First-principles data

Crystal	Symmetry	Method	Remark	Result	experiment
NaMgScWN4	Pc	r2SCAN	-	D$_{calc}$ 4.89 g cm⁻³; atomization energy per atom 5.35 eV atom⁻¹	-
Mn2FeB2	P4/mbm	r2SCAN	-	D$_{calc}$ 6.96 g cm⁻³; energy above the convex hull of competing phases 37 meV per atom; atomization energy per atom 5.04 eV atom⁻¹; total density of states (TDOS) at E$_F$ 0.52 per eV per atom	-
tetragonal Hg$_2$GeSiP$_4$	I$\bar{4}$, tetragonal	r²SCAN+rVV10	-	D$_{calc}$ 6.04 g cm⁻³; energy above the convex hull of competing phases 7 meV per atom; atomization energy per atom 3.13 eV atom⁻¹	-
cubic BiCs$_3$	Fm$\bar{3}$m, cubic	r²SCAN+rVV10	-	D$_{calc}$ 5.15 g cm⁻³; energy above the convex hull of competing phases -107 meV per atom; atomization energy per atom 1.76 eV atom⁻¹	density = 4.92 g/cm³ (β)
orthorhombic Al$_3$Rh	Cmcm, orthorhombic	r2SCAN	-	D$_{calc}$ 5.158 g cm⁻³; mean distance to the closest neighbouring atom 2.555 angstrom; unit cell dimension a 2.987 angstrom; b lattice parameter 9.497 angstrom; lattice constant c 8.345 angstrom; smallest separation between any rhodium atom and another atom 2.548 angstrom	-
full-Heusler Co$_2$TiSi	-	PBEsol	-	D$_{calc}$ 7.033 g cm⁻³; mean distance to the closest neighbouring atom 2.459 angstrom; unit cell dimension a 5.678 angstrom; mean separation ⟨d⟩ between cobalt and its 12 closest neighbors 2.585 angstrom	a = 5.77 Å
amorphous Ge-Te-S (37 at.% Te and 23 at.% S, balance Ge)	-	r²SCAN+rVV10	a learned potential made the glass	material density 4.72 g cm⁻³	-
amorphous Hf51Zr24La18Y7 oxide	-	r²SCAN+rVV10	a learned potential made the glass	material density 7.656 g cm⁻³; Young modulus 131.717 GPa; cation coordination number (mean) 6.603; average nearest-neighbor bond length 2.208 angstrom; formation energy E$_f$ -3.744 eV atom⁻¹	-